At the r2SCAN level, BiMgO(AsO$_4$) (P$\bar{1}$) shows a number of electrons in occupied 6s states per Bi atom of 1.7, a mean energy of the filled bismuth 6s states measured from the valence band edge of -7.90 eV, a number of electrons in occupied 6p states per Bi atom of 1.4, a mean energy of the filled bismuth 6p states measured from the valence band edge of -3.27 eV, a number of electrons in occupied 4s states per As atom of 0.5 and a mean energy of the filled arsenic 4s states measured from the valence band edge of -8.40 eV. According to HSE06, SmMn(SeO$_3$)$_2$Cl (P$\bar{1}$) (remark: 4f levels left out) has a computed E$_{gap}$ of 4.78 eV. According to r2SCAN, V$_3$B$_4$ (Immm) has a 11 component of the elastic stiffness tensor in Voigt notation of 669 GPa, a 12 component of the elastic stiffness tensor in Voigt notation of 144 GPa, a 13 component of the elastic stiffness tensor in Voigt notation of 99.3 GPa, a 22 component of the elastic stiffness tensor in Voigt notation of 518 GPa, a 23 component of the elastic stiffness tensor in Voigt notation of 145 GPa and a 33 component of the elastic stiffness tensor in Voigt notation of 679 GPa. According to LAK, B2 NiGa has a cell parameter a of 2.923 Å. In experiments on NiGa (Pm-3m), a = 2.892 Å (diffraction). At the r2SCAN level, YGaN$_2$ (P$\bar{4}$m2) shows a CBM effective mass of 0.23 m_0. At the r2SCAN level, Sc$_{12}$Cu$_5$Sn (Immm) shows an orbital-resolved DOS at E$_F$ for Sc 3d (eV⁻¹ per Sc atom) of 0.70, an orbital-resolved DOS at E$_F$ for Cu 3d (eV⁻¹ per Cu atom) of 0.093, an orbital-resolved DOS at E$_F$ for Sn 5s (eV⁻¹ per Sn atom) of 0.012 and an orbital-resolved DOS at E$_F$ for Sn 5p (eV⁻¹ per Sn atom) of 0.12. According to r2SCAN, LaMg$_2$Ni (Cmcm) has a bulk elastic modulus of 53 GPa. According to r2SCAN, Li$_3$Nd$_3$W$_2$O$_{12}$ (Ia$\bar{3}$d) has a formation energy of -2.96 eV per atom. At the G0W0+BSE level, C3H5N9 (P-1) (+1.5% biaxial strain in the (001) plane) shows a binding energy of the lowest Q = 0 exciton of 1.671 eV, a lowest bright exciton energy of 5.748 eV and a real part of the complex refractive index at 589 nm with excitonic effects of 1.638. According to r2SCAN+rVV10 with HSE06 band edges, the cubic SrS (100)/orthorhombic PbZrO$_3$ (001) heterojunction has a valence band discontinuity ΔE$_v$ (positive if higher in SrS) of 1.08 eV and a conduction band discontinuity ΔE$_c$ (positive if higher in SrS) of 0.965 eV. According to r2SCAN+rVV10, amorphous Se$_{0.47}$Te$_{0.26}$Ge$_{0.15}$Sb$_{0.12}$ (remark: a learned potential made the glass) has a ρ of 4.917 g cm⁻³, an E of 17.082 GPa, a ⟨CN⟩ of 2.473, an average bond length d$_{avg}$ of 2.553 Å and a ΔE$_f$ of -0.103 eV per atom. According to r2SCAN, LaPtCuAl$_5$ (Imm2) has a L* (CIELAB colour) of 82, a CIELAB a* of -3, a CIELAB b* (+ yellow, − blue) of 1 and a C* (CIELAB color) of 3. At the r2SCAN level, a random alloy of Co0.5Ni1.5MnSn (Fm-3m) shows an E$_{mix}$ of -8.6 meV/atom, a mixing enthalpy interaction parameter of -0.092 eV per shared site, a net magnetic spin moment μ$_{spin}$ of 1.26 μ_B/atom, a mass density of 8.86 g cm⁻³ and a (V − V$_{Vegard}$)/V$_{Vegard}$ of 0.9 %. At the r2SCAN level, Th$_3$Ga$_2$ (P4/mbm) shows a net magnetic moment μ of 0.25 μ_B/atom. At the r2SCAN level, Y$_2$NbRh$_3$ (R$\bar{3}$m) shows an orbital-resolved DOS at E$_F$ for Y 4d (eV⁻¹ per Y atom) of 0.38, an orbital-resolved DOS at E$_F$ for Nb 4d (eV⁻¹ per Nb atom) of 0.80 and an orbital-resolved DOS at E$_F$ for Rh 4d (eV⁻¹ per Rh atom) of 0.28. At the r2SCAN level, Ag$_2$GeS$_3$ (Imm2) shows a 44 component of the elastic stiffness tensor in Voigt notation of 20.2 GPa, a 55 component of the elastic stiffness tensor in Voigt notation of 21.8 GPa and a 66 component of the elastic stiffness tensor in Voigt notation of 2.9 GPa.